DFT (r2SCAN) run on NbNiRuIr in No. 47 finished: incompressibility = 284 GPa
r²SCAN+rVV10 run on Rb3Au3Sb2 in No. 166 finished: n(Rb 4p) per atom summed over filled states = 6.0, centroid of the occupied Rb 4p PDOS (E_VBM = 0) = -11.80 eV, n(Au 5d) per atom summed over filled states = 9.8, centroid of the occupied Au 5d PDOS (E_VBM = 0) = -3.51 eV, n(Sb 5s) per atom summed over filled states = 1.7, centroid of the occupied Sb 5s PDOS (E_VBM = 0) = -8.56 eV
DFT (r2SCAN) run on Ca3IrN3 in Cmcm, (010) surface finished: surface energy per unit area = 0.54 J m⁻²
r²SCAN with spin–orbit coupling run on antiperovskite Mn3PdN finished: orbital magnetic moment of palladium with spins along c = 0.019 Bohr magnetons, m_L(Pd) with spins along the a direction = 0.012 Bohr magnetons
DFT (r2SCAN) run on TiNi2Ir in No. 123 finished: ratio of absorption cross-section to particle volume for a small sphere suspended in water at wavelengths of 400 to 700 nm = 6.8 μm²/μm³, ratio of absorption cross-section to particle volume for a small sphere suspended in water at wavelengths of 700 to 1350 nm = 2.1 μm²/μm³
r²SCAN+rVV10 shifted to the HSE06 gap run on KSnBi in No. 186 finished: ordinary index n_o at 589 nm (E ⊥ c) = 4.80, refractive index along the c axis at 589 nm = 3.04
DFT (r2SCAN) run on Y2O2(CN2) in No. 194 finished: average Y vibrational frequency ω_av = 196 1/cm, average C vibrational frequency ω_av = 855 1/cm, average O vibrational frequency ω_av = 439 1/cm, average N vibrational frequency ω_av = 555 1/cm
hybrid DFT (HSE06) run on RbPbScF6 in No. 74 finished: theoretical E_g^dir = 5.51 eV, theoretical band gap with SOC = 5.15 eV, theoretical direct band gap with SOC = 5.15 eV
DFT (r2SCAN) run on Li2BiPaO6 in No. 148 finished: n(Bi 6s) per atom summed over filled states = 1.0, centroid of the occupied Bi 6s PDOS (E_VBM = 0) = -8.41 eV, n(Bi 6p) per atom summed over filled states = 1.1, centroid of the occupied Bi 6p PDOS (E_VBM = 0) = -3.96 eV, n(Pa 6d) per atom summed over filled states = 1.6, centroid of the occupied Pa 6d PDOS (E_VBM = 0) = -2.91 eV
DFT (LDA) run on RbIBr2 in R-3m, -1.2% uniaxial strain along [0001] finished: m_e* = 0.79 mₑ
DFT (r2SCAN) run on VPd2/BP(001) Schottky contact finished: specific interface energy γ_i = 1.27 J m⁻²
r²SCAN+rVV10 run on TaN(11-20) [P-62m]/HgI2(001) [P42/nmc] finished: minimum distance across the interface d_min = 3.44 Å
r²SCAN with spin–orbit coupling run on Sc2Se2S in No. 12 (remark: The undoped crystal's own electrons and holes change the coefficient by 10 μV/K or more up to 10¹⁸ per cm³ at 900 K, and the second set's often at heavier doping and lower temperature too. Those values hang on the gap, and on giving electrons and holes the same relaxation time. r2SCAN usually makes a gap too narrow. HSE06 gives these bands a gap of 1.41 eV) finished: intrinsic thermopower along the most conductive direction at 600 K = -168 μV K⁻¹, intrinsic thermopower along the most conductive direction at 900 K = -134 μV K⁻¹, Seebeck coeff. (intrinsic, 2nd most conductive direction, 600 K) = -105 μV K⁻¹, Seebeck coeff. (intrinsic, 2nd most conductive direction, 900 K) = -106 μV K⁻¹, zero-doping Seebeck coefficient at 600 K in the third most conductive principal direction = -1 μV K⁻¹, zero-doping Seebeck coefficient at 900 K in the third most conductive principal direction = -2 μV K⁻¹
r²SCAN0 run on γ'-MoC in No. 194 finished: a-axis lattice constant = 3.002 Å, lattice parameter c = 10.463 Å [measured: a = 2.932, c = 10.97 Å (γ′, hexagonal, x-ray diffraction)]
DFT (r2SCAN) run on AgAu in No. 141 finished: intraband plasma frequency = 8.38 eV, rms Fermi velocity ⟨v_F²⟩^(1/2) = 13.5 ×10⁵ m/s, bulk resistivity × electron mean free path = 9.66 ×10⁻¹⁶ Ω m², minimum plasma frequency = 8.11 eV, ħω_p (max) = 8.90 eV, best-axis ρλ = 8.45 ×10⁻¹⁶ Ω m² [measured: Au0.5Ag0.5 (alloy, Fm-3m): plasma energy = 9.02 eV (film, Drude term of a Drude plus two-critical-point model)]
r²SCAN+rVV10 run on La2CoGaSb in No. 123 finished: intraband plasma frequency = 3.76 eV, rms Fermi velocity ⟨v_F²⟩^(1/2) = 5.87 ×10⁵ m/s, bulk resistivity × electron mean free path = 20.9 ×10⁻¹⁶ Ω m², minimum plasma frequency = 3.56 eV, ħω_p (max) = 3.85 eV, best-axis ρλ = 19.9 ×10⁻¹⁶ Ω m²
DFT (r2SCAN) run on Ta2CoSi2 in No. 12 finished: g(E_F) = 0.28 per eV per atom
DFT (LDA) run on InAlSb2 in R3m (remark: without LO-TO splitting) finished: highest optical phonon frequency at Γ = 323 1/cm
DFT (r2SCAN) run on SrRh2Cu4 in No. 139 (remark: metallic, and in good metals electrons carry most of the heat) finished: B/G = 2.70, longitudinal acoustic velocity = 4.74 km/s, shear-wave speed c_s = 2.36 km/s, average sound velocity = 2.65 km/s, Debye temperature (Θ_D) = 318 K, minimum lattice thermal conductivity = 0.86 W m-1 K-1
r²SCAN with spin–orbit coupling run on InF2 in C2/c finished: valence-band spin splitting = 0.00 meV, linear spin-splitting coefficient for holes = 0.00 eV Å, conduction-electron spin splitting = 0.00 meV, conduction-band spin-splitting coefficient α = 0.00 eV Å
r²SCAN+rVV10 run on La2GaGe2 in No. 71 (remark: the magnetic order is undecided) finished: largest atomic magnetic moment = 0.07 Bohr magnetons, magnetization = 0.04 T, absolute spin polarisation at the Fermi level = 25 %, energy gain of the FM state over the most stable alternative spin configuration = 3 meV per magnetic atom
DFT (r2SCAN) run on Zr6AuBi2 in P-62m finished: mass density = 9.29 g cm⁻³, energy relative to competing phases = -25 meV per atom, cohesive energy per atom = 5.14 eV atom⁻¹, DOS at the Fermi level = 0.63 per eV per atom
DFT (r2SCAN) run on Pt2CuIn in No. 123 finished: CIELAB lightness L* = 80, a* coordinate in CIELAB color space = 0.00, b* value = 3, C* = 3
DFT (r2SCAN) run on SrCaZnP2 in Cmc21 finished: largest linear electro-optic coefficient = 3.87 pm/V, max. electro-optic FOM (n³r) = 85.4 pm/V, largest electro-optic n³r normalised to the permittivity along the field = 5.47 pm/V